Simulation summary

Task: estimate the r2SCAN meta-GGA result for In4P2AsSb (P-4m2).
Answer: lowest optical phonon at the zone centre (negative if imaginary) 42.27 cm⁻¹, mean linear thermal expansion coefficient at 300 K 5.488 10⁻⁶/K, mean Grüneisen parameter at 300 K 0.696, heat capacity at constant pressure at 300 K 187.44 J/(mol K) and entropy at 298.15 K 291.36 J/(mol K)

Task: estimate the DFT (PBEsol) result for Pd₂CuIn (P4/mmm, No. 123).
Answer: lowest optical phonon at the zone centre (negative if imaginary) 114.2 cm⁻¹, mean linear thermal expansion coefficient at 300 K 12.71 10⁻⁶/K, mean Grüneisen parameter at 300 K 2.309, heat capacity at constant pressure at 300 K 99.04 J/(mol K) and entropy at 298.15 K 147.92 J/(mol K)

Q: What does PET-OMAD-S (machine-learned potential) give for Pb2SeTe (R-3m)?
A: The lowest optical phonon at the zone centre (negative if imaginary) is 46.89 cm⁻¹, the mean linear thermal expansion coefficient at 300 K is 14.00 10⁻⁶/K, the mean Grüneisen parameter at 300 K is 1.350, the heat capacity at constant pressure at 300 K is 100.32 J/(mol K) and the entropy at 298.15 K is 214.80 J/(mol K).

Q: What does r2SCAN meta-GGA give for ordered InAs₀.₈Sb₀.₂ (I4̄m2, No. 119)?
A: The lowest optical phonon at the zone centre (negative if imaginary) is 39.20 cm⁻¹, the mean linear thermal expansion coefficient at 300 K is 4.657 10⁻⁶/K, the mean Grüneisen parameter at 300 K is 0.573, the heat capacity at constant pressure at 300 K is 47.82 J/(mol K) and the entropy at 298.15 K is 80.50 J/(mol K).

Q: What does PET-OMAD-S (machine-learned potential) give for TiNb2Mo (Fm-3m)?
A: The lowest optical phonon at the zone centre (negative if imaginary) is 166.1 cm⁻¹, the mean linear thermal expansion coefficient at 300 K is 7.944 10⁻⁶/K, the mean Grüneisen parameter at 300 K is 1.589, the heat capacity at constant pressure at 300 K is 95.64 J/(mol K) and the entropy at 298.15 K is 132.72 J/(mol K).

Q: What does PET-OMAD-S (machine-learned potential) give for ordered In₀.₂₅Al₀.₇₅P (Pm, No. 6)?
A: The lowest optical phonon at the zone centre (negative if imaginary) is 60.36 cm⁻¹, the mean linear thermal expansion coefficient at 300 K is 3.926 10⁻⁶/K, the mean Grüneisen parameter at 300 K is 0.560, the heat capacity at constant pressure at 300 K is 42.58 J/(mol K) and the entropy at 298.15 K is 48.24 J/(mol K).

Task: estimate the r2SCAN meta-GGA result for CaCu₂SiS₂Se₂ (Fmm2, No. 42).
Answer: lowest optical phonon at the zone centre (negative if imaginary) 54.10 cm⁻¹, mean linear thermal expansion coefficient at 300 K 11.96 10⁻⁶/K, mean Grüneisen parameter at 300 K 1.240, heat capacity at constant pressure at 300 K 183.44 J/(mol K) and entropy at 298.15 K 264.80 J/(mol K)

Task: estimate the PET-OMAD-S (machine-learned potential) result for In2Ga2AlAs5 (I-4m2).
Answer: lowest optical phonon at the zone centre (negative if imaginary) 43.78 cm⁻¹, mean linear thermal expansion coefficient at 300 K 3.976 10⁻⁶/K, mean Grüneisen parameter at 300 K 0.458, heat capacity at constant pressure at 300 K 233.7 J/(mol K) and entropy at 298.15 K 361.4 J/(mol K)

Task: estimate the DFT (PBEsol) result for SnHf₂SiO₈ (C2/m, No. 12).
Answer: lowest optical phonon at the zone centre (negative if imaginary) 67.65 cm⁻¹, mean electronic relative permittivity 4.478, mean linear thermal expansion coefficient at 300 K 4.278 10⁻⁶/K, mean Grüneisen parameter at 300 K 1.022, heat capacity at constant pressure at 300 K 220.3 J/(mol K) and entropy at 298.15 K 205.4 J/(mol K)

Task: estimate the DFT (PBEsol) result for AuCu (R3̄m, No. 166).
Answer: lowest optical phonon at the zone centre (negative if imaginary) 112.6 cm⁻¹, mean linear thermal expansion coefficient at 300 K 14.26 10⁻⁶/K, thermal expansion coefficient across the c axis at 300 K 15.15 10⁻⁶/K, thermal expansion coefficient along the c axis at 300 K 12.46 10⁻⁶/K, mean Grüneisen parameter at 300 K 2.610 and heat capacity at constant pressure at 300 K 50.32 J/(mol K)
As measured, AuCu (phase not stated) has a heat capacity of 11.9 cal/(mol K) (298.15 K). As measured, AuCu (ordered, face-centred tetragonal, P4/mmm) has a linear thermal expansion coefficient of 13.3 10⁻⁶/K (293 K).

Q: What does PET-OMAD-S (machine-learned potential) give for W (Pm3̄n, No. 223)?
A: The lowest optical phonon at the zone centre (negative if imaginary) is 111.3 cm⁻¹, the mean linear thermal expansion coefficient at 300 K is 4.665 10⁻⁶/K, the mean Grüneisen parameter at 300 K is 1.725, the heat capacity at constant pressure at 300 K is 23.96 J/(mol K) and the entropy at 298.15 K is 34.34 J/(mol K).
When W (Im-3m) is measured, the linear thermal expansion coefficient is 4.5 10⁻⁶/K (298 K, CRC Handbook value), the Grüneisen parameter is 1.62 (derived from expansion, compressibility and heat capacity) and the standard entropy is 32.6 J/(mol K) (298.15 K, evaluated compilation). When W (bcc, Im-3m) is measured, the heat capacity is 23.9 J/(mol K) (273 K).

Q: What does PET-OMAD-S (machine-learned potential) give for NiAs-type IrSn (P63/mmc)?
A: The lowest optical phonon at the zone centre (negative if imaginary) is 107.0 cm⁻¹, the mean linear thermal expansion coefficient at 300 K is 8.196 10⁻⁶/K, the thermal expansion coefficient across the c axis at 300 K is 8.516 10⁻⁶/K, the thermal expansion coefficient along the c axis at 300 K is 7.554 10⁻⁶/K, the mean Grüneisen parameter at 300 K is 1.923 and the heat capacity at constant pressure at 300 K is 48.80 J/(mol K).

Q: What does r2SCAN meta-GGA give for W₃Ru (Pm3̄n, No. 223)?
A: The lowest optical phonon at the zone centre (negative if imaginary) is 70.94 cm⁻¹, the mean linear thermal expansion coefficient at 300 K is 5.897 10⁻⁶/K, the mean Grüneisen parameter at 300 K is 2.169, the heat capacity at constant pressure at 300 K is 99.28 J/(mol K) and the entropy at 298.15 K is 149.72 J/(mol K).

Q: What does PET-OMAD-S (machine-learned potential) give for VFe2Ga (Fm-3m)?
A: The lowest optical phonon at the zone centre (negative if imaginary) is 221.1 cm⁻¹, the mean linear thermal expansion coefficient at 300 K is 8.906 10⁻⁶/K, the mean Grüneisen parameter at 300 K is 1.865, the heat capacity at constant pressure at 300 K is 90.56 J/(mol K) and the entropy at 298.15 K is 96.48 J/(mol K).

Task: estimate the PET-OMAD-S (machine-learned potential) result for Al₂BSb₃ (I4̄m2, No. 119).
Answer: lowest optical phonon at the zone centre (negative if imaginary) 58.09 cm⁻¹, mean linear thermal expansion coefficient at 300 K 4.832 10⁻⁶/K, mean Grüneisen parameter at 300 K 0.616, heat capacity at constant pressure at 300 K 131.88 J/(mol K) and entropy at 298.15 K 179.16 J/(mol K)

Q: What does r2SCAN meta-GGA give for ScAuIn (F4̄3m, No. 216)?
A: The lowest optical phonon at the zone centre (negative if imaginary) is 130.9 cm⁻¹, the mean linear thermal expansion coefficient at 300 K is 11.05 10⁻⁶/K, the mean Grüneisen parameter at 300 K is 1.704, the heat capacity at constant pressure at 300 K is 75.39 J/(mol K) and the entropy at 298.15 K is 121.26 J/(mol K).

Q: What does DFT (PBEsol) give for Ga₂BAs₃ (P3m1, No. 156)?
A: The lowest optical phonon at the zone centre (negative if imaginary) is 56.18 cm⁻¹, the mean linear thermal expansion coefficient at 300 K is 5.998 10⁻⁶/K, the thermal expansion coefficient across the c axis at 300 K is 6.651 10⁻⁶/K, the thermal expansion coefficient along the c axis at 300 K is 4.691 10⁻⁶/K, the mean Grüneisen parameter at 300 K is 0.792 and the heat capacity at constant pressure at 300 K is 132.42 J/(mol K).

Q: What does DFT (PBEsol) give for CaAgSb (P6₃mc, No. 186)?
A: The lowest optical phonon at the zone centre (negative if imaginary) is 72.96 cm⁻¹, the mean linear thermal expansion coefficient at 300 K is 18.97 10⁻⁶/K, the thermal expansion coefficient across the c axis at 300 K is 11.12 10⁻⁶/K, the thermal expansion coefficient along the c axis at 300 K is 34.67 10⁻⁶/K, the mean Grüneisen parameter at 300 K is 1.925 and the heat capacity at constant pressure at 300 K is 74.82 J/(mol K).

Task: estimate the PET-OMAD-S (machine-learned potential) result for marcasite FeS2 (Pnnm) (at 2 GPa).
Answer: lowest optical phonon at the zone centre (negative if imaginary) 199.0 cm⁻¹, mean linear thermal expansion coefficient at 300 K 6.777 10⁻⁶/K, mean Grüneisen parameter at 300 K 1.319, heat capacity at constant pressure at 300 K 61.29 J/(mol K) and entropy at 298.15 K 51.84 J/(mol K)
Measurements on FeS2 (Pa-3) at ambient pressure find a linear thermal expansion coefficient of 8.3 10⁻⁶/K (283 to 338 K, precision X-ray powder diffraction) and a Grüneisen parameter of 1.47 (derived from expansion, compressibility and heat capacity). Measurements on FeS2 (marcasite, Pnnm) at ambient pressure find a heat capacity of 62 J/(mol K) and a standard entropy of 53.9 J/(mol K) (298.15 K).

Task: estimate the r2SCAN meta-GGA result for GaY₂Ag (Fm3̄m, No. 225).
Answer: lowest optical phonon at the zone centre (negative if imaginary) 77.05 cm⁻¹, mean linear thermal expansion coefficient at 300 K 11.75 10⁻⁶/K, mean Grüneisen parameter at 300 K 1.465, heat capacity at constant pressure at 300 K 100.28 J/(mol K) and entropy at 298.15 K 177.16 J/(mol K)

Q: What does PET-OMAD-S (machine-learned potential) give for MgNiAl2 (Cmcm)?
A: The lowest optical phonon at the zone centre (negative if imaginary) is 119.8 cm⁻¹, the mean linear thermal expansion coefficient at 300 K is 14.18 10⁻⁶/K, the mean Grüneisen parameter at 300 K is 1.497, the heat capacity at constant pressure at 300 K is 91.84 J/(mol K) and the entropy at 298.15 K is 103.12 J/(mol K).

Task: estimate the PET-OMAD-S (machine-learned potential) result for Ba₃SSe₂ (P3̄m1, No. 164).
Answer: lowest optical phonon at the zone centre (negative if imaginary) 60.46 cm⁻¹, mean linear thermal expansion coefficient at 300 K 15.29 10⁻⁶/K, thermal expansion coefficient across the c axis at 300 K 12.51 10⁻⁶/K, thermal expansion coefficient along the c axis at 300 K 20.86 10⁻⁶/K, mean Grüneisen parameter at 300 K 1.549 and heat capacity at constant pressure at 300 K 149.34 J/(mol K)

Task: estimate the DFT (PBEsol) result for GaAl₄As₄Sb (Imm2, No. 44).
Answer: lowest optical phonon at the zone centre (negative if imaginary) 54.18 cm⁻¹, mean linear thermal expansion coefficient at 300 K 3.632 10⁻⁶/K, mean Grüneisen parameter at 300 K 0.471, heat capacity at constant pressure at 300 K 225.0 J/(mol K) and entropy at 298.15 K 307.9 J/(mol K)

Task: estimate the r2SCAN meta-GGA result for Ge (Cmcm, No. 63).
Answer: lowest optical phonon at the zone centre (negative if imaginary) 31.37 cm⁻¹, mean linear thermal expansion coefficient at 300 K 5.317 10⁻⁶/K, mean Grüneisen parameter at 300 K 0.647, heat capacity at constant pressure at 300 K 23.14 J/(mol K) and entropy at 298.15 K 32.42 J/(mol K)
Experiment gives Ge (Fd-3m) a linear thermal expansion coefficient of 5.8 10⁻⁶/K (p-type). Experiment gives Ge (diamond cubic, Fd-3m) a standard entropy of 7.432 cal/(mol K) (298.15 K). Experiment gives Ge (diamond, Fd-3m) a Grüneisen parameter of 0.77 and a heat capacity of 22.5 J/(mol K) (273 to 373 K).